Task: estimate the r²SCAN result for Zn₂V₃N (space group P4₁32).
Answer: volume 12 Å³ per atom

Task: estimate the GGA-PBEsol result for TiCdCu₂Se₄ (space group Fmm2).
Answer: volume 23 Å³ per atom

Task: estimate the r²SCAN+rVV10 result for lanthanum tritelluride (space group Cmcm).
Answer: volume 32 Å³ per atom

Task: estimate the MACE-MPA-0 (machine-learned potential) result for BiSnCu (space group F-43m).
Answer: volume 25 Å³ per atom

Q: What does r²SCAN give for KH₃S₂O₈ (space group P2₁/c)?
A: The volume is 13 Å³ per atom.

In experiments on AgGaTe2 (I-42d), the volume is 29.51 Å³/atom (diffraction).
Task: estimate the vdW-DF3-opt2 result for AgGaTe2 (space group I-42d).
Answer: volume 31 Å³ per atom

Q: What does GGA-PBEsol give for CsRbCd₂SbBi (space group Pma2) (superlattice with a 2 + 2 repeat)?
A: The volume is 35 Å³ per atom.

Task: estimate the r²SCAN result for Nb₂LuYO₈ (space group C2).
Answer: volume 12 Å³ per atom

Q: What does LDA give for GaAgMgTe₃ (space group Cm)?
A: The volume is 31 Å³ per atom.

Task: estimate the vdW-DF2 result for B1 baria.
Answer: volume 23 Å³ per atom

Q: What does r²SCAN+U give for TiCr₃Na₃O₈ (space group R-3m)?
A: The volume is 11 Å³ per atom.

Task: estimate the r²SCAN+rVV10 result for IrSbTe4 (space group P1).
Answer: volume 28 Å³ per atom

Measurements on CeSbTe (Pnma) find a volume of 30.15 Å³/atom (diffraction).
Q: What does r²SCAN+rVV10 give for CeSbTe (space group Pnma)?
A: The volume is 30 Å³ per atom.

Experiment gives unstrained CuC2NH2Br (P-1) a volume of 13.89 Å³/atom (120 K, diffraction).
Task: estimate the r²SCAN+D3(BJ) result for CuC2NH2Br (space group P-1) (+1.2% biaxial strain in the (010) plane).
Answer: volume 13 Å³ per atom

Q: What does PET-OMAD-S+D3(BJ) (machine-learned potential) give for Be₂SeS (space group Imma)?
A: The volume is 16 Å³ per atom.

Task: estimate the GGA-PBEsol result for RhCuHf₂ (space group P4/mmm).
Answer: volume 17 Å³ per atom